Calculated properties

r2SCAN+rVV10 predicts that TaSe (space group P21/m) (remark: the magnetic order is undecided) has a highest magnetic moment on any atom of 0.32 Bohr magnetons, a μ_0M_s of 0.02 T, a magnitude of the spin polarization at the Fermi level of 16 % and an energy of the lowest non-ferromagnetic order relative to the ferromagnetic state of 0.0 meV per magnetic atom. DFT (r2SCAN) predicts that Ag2In2Se3S (space group C2) has a density ρ of 5.470 g/cc, an average nearest-neighbor distance of 2.545 Å, a cell parameter a of 13.15 Å, a unit cell dimension b of 6.124 Å, a length of lattice vector c of 6.043 Å and an angle β between the conventional lattice vectors a and c of 117.0 deg. DFT (PBEsol) gives K2O6RuTa (space group Fm-3m) (remark: not the ground state; doubtful) a formation energy from the elements of -2.0 eV/atom. When unstrained TeZn (F-43m) is measured, the volume is 28.08 Å³/atom (diffraction). DFT (r2SCAN) predicts that cubic TeZn (ε_[111] = +0.5%, uniaxial) has a V/N of 29 Å^3/atom. As measured, BaGe2 (Pnma) has a band gap of 1.0 eV (orthorhombic). hybrid DFT (HSE06) gives orthorhombic BaGe2 a theoretical lowest direct bandgap of 1.11 eV and a theoretical electronic band gap Eg with SOC included of 0.99 eV. r2SCAN with HSE06 band edges predicts that an O self-interstitial in O4SiTi (space group F-43m) (in the growth limit that most favours this defect) has a defect formation energy with EF halfway between the VBM and CBM of 2.55 eV. hybrid DFT (HSE06) predicts that Sn_Ge or Sn_Si substitutional defect at the CoSi2(001)/Si0.5Ge0.5(001) interface (1.62×10¹⁴/cm²) (remark: an idealized interface; the same calculation in r2SCAN failed its lab check) has an n-type SBH modulation by the interfacial dopant, relative to the undoped contact of 0.00 eV. vdW-DF predicts that MgLiAgTiSe4 (space group I-4) has a V/N of 28 Å^3/atom. r2SCAN, for the best-conducting or the mean polarisation gives La6PdRh3 (space group P21/m) (remark: above a zero of ε1 at 1.83 eV that is too damped to count) a lowest plasmon energy (best-conducting or mean polarization) of 10.63 eV. r2SCAN+D3(BJ) predicts that UCd2O5 (space group C2/c) has a harmonic mean of the directional hole effective masses of 2.286 mₑ. DFT (r2SCAN) gives Cr6Ge6Ho (space group Amm2) (remark: without LO-TO splitting) a highest phonon wavenumber at q = 0 (without LO–TO splitting) of 327 cm⁻¹. SCAN+rVV10 predicts that CdNi4Y (space group F-43m) (+0.5% (001) biaxial strain) has a near-Fermi-level density of states (DOS, window half-width ≈ 0.2 eV) of 0.652 states/eV per atom.